First-principles data

Q: What does HSE06 hybrid DFT give for NaCaYF6 (#143)?
A: The theoretical least direct gap is 10.07 eV.

Q: What does r²SCAN+rVV10 give for Na4Zr3S14 (#15)?
A: The theoretical band gap is 1.76 eV.

Q: What does DD-RSH-CAM with spin-orbit coupling give for CaGa2Se2Br2 (#156)?
A: The theoretical excess of the least direct gap over the band gap by DD-RSH-CAM is 0.01 eV.

Q: What does r2SCAN meta-GGA give for L21 ScCu2Ga?
A: The density is 6.95 g/cm³, the energy above competing phases is 21 meV/atom and the states at Fermi level is 0.32 per eV per atom.

Q: What does r2SCAN meta-GGA give for NbTcO4 (#109)?
A: The largest atomic moment is 1.02 μB and the magnetisation is 0.00 T.

Q: What does r²SCAN+rVV10 give for CuScSe2 (P3m1)?
A: The density is 5.36 g/cm³, the energy above competing phases is 14 meV/atom and the cohesive energy is 4.72 eV/atom.
As measured, CuScSe2 (trigonal, P-3) has a density of 5.39 g/cm³ (X-ray).

Q: What does r2SCAN meta-GGA give for Na5FeO3 (#36)?
A: The largest atomic moment is 2.50 μB, the magnetisation is 0.00 T and the lead of parallel spins over the best other order is -6 meV per magnetic atom.

Q: What does MACE-MPA-0 (machine-learned potential) give for NbMo (P4/mmm) (3 + 3 superlattice)?
A: The shear modulus (Hill average) is 60.89 GPa, the Young's modulus (Hill average) is 168.9 GPa, the Poisson's ratio (Hill average) is 0.387, the longitudinal speed of sound in a polycrystal is 5.963 km/s, the transverse speed of sound in a polycrystal is 2.563 km/s and the elastic Debye temperature is 335.9 K.
In the lab, Nb0.5Mo0.5 (alloy, bcc, Im-3m) shows a Debye temperature of 380 K (calorimetric).

Task: estimate the r2SCAN meta-GGA result for Te4O11F2 (#15).
Answer: density 5.90 g/cm³, energy above competing phases -1 meV/atom and cohesive energy 3.58 eV/atom

Task: estimate the HSE06 hybrid DFT result for thallium cobalt trichloride (#62).
Answer: theoretical least direct gap 3.43 eV and density 5.11 g/cm³

Q: What does a calculation of effective masses (r²SCAN on HSE06's structure, without spin-orbit coupling) give for SnGeS2 (#26)?
A: The hole mass in the lightest direction is 0.43 mₑ, the hole mass in the heaviest direction is 1.22 mₑ, the holes' distance to the next band at their edge is 0.34 eV, the electrons' least distance to the next band, among the states near their edge is 0.23 eV, the holes' least distance to the next band, among the states near their edge is 0.19 eV and the greatest mass of either carrier in any direction in r2SCAN is 1.22 mₑ.

Q: What does GW (G0W0 from PBE) give for stishovite (silica)?
A: The theoretical smallest direct gap is 8.240 eV.
In the lab, SiO2 (P42/mnm) shows an optical gap of 8.75 eV (single crystal, 290 K, optical absorption threshold).

Q: What does r2SCAN meta-GGA give for Ge3F8 (#12)?
A: The volume is 14.3 Å³ per atom.

Task: estimate the r2SCAN meta-GGA result for CrWN2 (#38).
Answer: largest atomic moment 2.84 μB, magnetisation 0.00 T, size of the spin polarisation at Fermi level 0.0 % and lead of parallel spins over the best other order -425 meV per magnetic atom

Q: What does r²SCAN+U give for Pd3V2O8 (#166)?
A: The density is 5.25 g/cm³ and the energy above competing phases is 123 meV/atom.

Task: estimate the SevenNet-0 (machine-learned potential) result for Rb2HfI2Cl4 (I4/mmm) (remark: doubtful: the cell and its end members may not have kept one structure).
Answer: energy of mixing from Rb2HfCl6 and Rb2HfI6 in the Fm-3m structure 1.731 meV/atom